r2SCAN+D3(BJ) predicts that Rb2NaTcO4 (I-4) has a volume of 17.9 Å³ per atom. r2SCAN meta-GGA gives Cu1 In1 Pd6 (P4/mmm, #123) a volume of 15.1 Å³ per atom. GGA-PBEsol predicts that rock-salt potassium bromide (Fm-3m, #225) has a volume of 35.1 Å³ per atom. As measured, KBr (Fm-3m) has a volume of 35.69 Å³/atom (diffraction). r2SCAN meta-GGA gives MgTiON (P4/mmm) a volume of 9.6 Å³ per atom. r2SCAN meta-GGA gives Al3 Hf3 Ir1 Si2 (P-62m, #189) a volume of 16.5 Å³ per atom. r2SCAN meta-GGA predicts that Ru3 Sr1 Ta2 (P4/mmm, #123) has a volume of 18.1 Å³ per atom. PET-OMat-S (machine-learned potential) gives hcp iron (+3% strain applied along the [1-100] axis) a volume of 10.4 Å³ per atom. Measurements on unstrained Fe (Im-3m) find a volume of 11.73 Å³/atom (diffraction). r2SCAN+rVV10 gives C14H15NO2 (P21) a volume of 8.1 Å³ per atom. r2SCAN meta-GGA predicts that CePt2AlSi (P4/nmm) has a volume of 18.4 Å³ per atom. r2SCAN+U+rVV10 gives Br2 Cl2 Cu1 Fe1 (P1, #1) a volume of 25.7 Å³ per atom. r2SCAN meta-GGA predicts that Mo1 Nb10 (C2/m, #12) (at 4 gigapascals) has a volume of 17.4 Å³ per atom. r2SCAN meta-GGA predicts that Ta2AgCu5 (P4/mmm) has a volume of 13.6 Å³ per atom.